When Na2MgSnBr6 [R3] is calculated with r²SCAN, the wavenumber of the lowest-lying optical phonon at the Brillouin zone centre (negative if imaginary) is 51.77 1/cm, the average ε∞ is 3.640, the isotropically averaged refractive index n(λ → ∞) is 1.908 and the birefringence (ne − no) is 0.012.

When rhombohedral potassium niobate [R3m, rhombohedral] is calculated with r²SCAN, the wavenumber of the lowest-lying optical phonon at the Brillouin zone centre (negative if imaginary) is 185.2 1/cm, the average ε∞ is 4.875, the isotropically averaged refractive index n(λ → ∞) is 2.208 and the birefringence (ne − no) is -0.098. As measured, KNbO3 (Amm2) has an electronic permittivity of 4.69 and a refractive index of 2.3. As measured, KNbO3 (orthorhombic, Amm2) has a size of the birefringence of 0.1789 (single crystal, at 532 nm).

We ran r²SCAN on CaCs2F2H2 [I4/mmm, tetragonal] (at 4 GPa) and found that its wavenumber of the lowest-lying optical phonon at the Brillouin zone centre (negative if imaginary) is 58.04 1/cm, its average ε∞ is 2.815, its isotropically averaged refractive index n(λ → ∞) is 1.678 and its birefringence (ne − no) is -0.011.

We ran HSE on Ti2Co [I4/mcm] and found that its wavenumber of the lowest-lying optical phonon at the Brillouin zone centre (negative if imaginary) is 147.6 1/cm.

When Ti2Tl [I4/mmm, tetragonal] is calculated with r²SCAN, the wavenumber of the lowest-lying optical phonon at the Brillouin zone centre (negative if imaginary) is 150.5 1/cm.

When LiNi2P2 [I4/mmm] (+1.5% biaxial strain in the (001) plane) is calculated with r²SCAN, the wavenumber of the lowest-lying optical phonon at the Brillouin zone centre (negative if imaginary) is 152.3 1/cm.

We ran PET-OMat-S (machine-learned potential) on Hg2S5Se3Zn6 [P3m1, trigonal] and found that its wavenumber of the lowest-lying optical phonon at the Brillouin zone centre (negative if imaginary) is 18.89 1/cm.

When SSeSn2 [I4_1/amd, tetragonal] is calculated with GGA-PBEsol, the wavenumber of the lowest-lying optical phonon at the Brillouin zone centre (negative if imaginary) is -38.73 1/cm.

We ran r²SCAN on ScAl2N3 [P3m1] and found that its wavenumber of the lowest-lying optical phonon at the Brillouin zone centre (negative if imaginary) is 123.1 1/cm, its average lattice thermal conductivity at room temperature is 93.95 W/mK, its phonon thermal conductivity perpendicular to the c-axis at room temperature is 116.6 W/mK, its lattice contribution to the c-axis thermal conductivity at room temperature is 48.58 W/mK and its direction-averaged lattice contribution to the thermal conductivity at room temperature with every element isotopically pure is 94.03 W/mK.

We ran GGA-PBEsol on AlGaO2S2Zn [C2, monoclinic] (+1% biaxial strain in the (001) plane) and found that its wavenumber of the lowest-lying optical phonon at the Brillouin zone centre (negative if imaginary) is 105.8 1/cm.

When In2AlSbAs2 [Cm] is calculated with GGA-PBEsol, the wavenumber of the lowest-lying optical phonon at the Brillouin zone centre (negative if imaginary) is 45.03 1/cm.

We ran GGA-PBEsol on Ti2PdSb3 [P-4m2] and found that its wavenumber of the lowest-lying optical phonon at the Brillouin zone centre (negative if imaginary) is 59.53 1/cm.

When manganese metasilicate [R-3, rhombohedral] is calculated with vdW-DF2, the wavenumber of the lowest-lying optical phonon at the Brillouin zone centre (negative if imaginary) is 160.2 1/cm.

When Pb2SnF8 [C2/m] is calculated with GGA-PBEsol, the wavenumber of the lowest-lying optical phonon at the Brillouin zone centre (negative if imaginary) is 57.35 1/cm, the average ε∞ is 2.886 and the isotropically averaged refractive index n(λ → ∞) is 1.699.

When AuCu2Ni [R3m, rhombohedral] is calculated with GGA-PBEsol, the wavenumber of the lowest-lying optical phonon at the Brillouin zone centre (negative if imaginary) is 64.37 1/cm.

When AlIn5N6 [Cmmm, orthorhombic] is calculated with PET-OMat-S (machine-learned potential), the wavenumber of the lowest-lying optical phonon at the Brillouin zone centre (negative if imaginary) is -253.9 1/cm.

When AgInSe4Sn [I-4, tetragonal] is calculated with GGA-PBEsol, the wavenumber of the lowest-lying optical phonon at the Brillouin zone centre (negative if imaginary) is 45.82 1/cm, the average lattice thermal conductivity at room temperature is 2.010 W/mK, the phonon thermal conductivity perpendicular to the c-axis at room temperature is 1.954 W/mK, the lattice contribution to the c-axis thermal conductivity at room temperature is 2.123 W/mK and the direction-averaged lattice contribution to the thermal conductivity at room temperature with every element isotopically pure is 2.027 W/mK. Measurements on AgInSe4Sn (alloy, I-42d) find a thermal conductivity of 0.47 W/(m K) (295 K).

We ran GGA-PBEsol on AgAsO3 [C2/m, monoclinic] and found that its wavenumber of the lowest-lying optical phonon at the Brillouin zone centre (negative if imaginary) is 55.85 1/cm.

When CdCl6CsTl [P312, trigonal] is calculated with PET-MAD-S 1.6 (machine-learned potential), the wavenumber of the lowest-lying optical phonon at the Brillouin zone centre (negative if imaginary) is 47.83 1/cm.

When C4Hf2NbSi [P3m1, trigonal] (on the lattice of NbTi2SiC4) is calculated with GGA-PBEsol, the wavenumber of the lowest-lying optical phonon at the Brillouin zone centre (negative if imaginary) is 28.14 1/cm.

When CdSe3TeZn3 [Cm, monoclinic] is calculated with MACE-MPA-0 (machine-learned potential), the wavenumber of the lowest-lying optical phonon at the Brillouin zone centre (negative if imaginary) is 30.02 1/cm.

We ran r²SCAN on silicon carbide [C2/m, monoclinic] (-3.6% uniaxial strain along [100], other dimensions held) and found that its wavenumber of the lowest-lying optical phonon at the Brillouin zone centre (negative if imaginary) is 224.5 1/cm.

We ran GGA-PBEsol on Al6As5Sb [C222] (at 1 GPa) and found that its wavenumber of the lowest-lying optical phonon at the Brillouin zone centre (negative if imaginary) is 73.14 1/cm, its average lattice thermal conductivity at room temperature is 37.02 W/mK and its direction-averaged lattice contribution to the thermal conductivity at room temperature with every element isotopically pure is 37.33 W/mK.

We ran HSE on PdPtH6 [R-3] and found that its wavenumber of the lowest-lying optical phonon at the Brillouin zone centre (negative if imaginary) is 148.9 1/cm.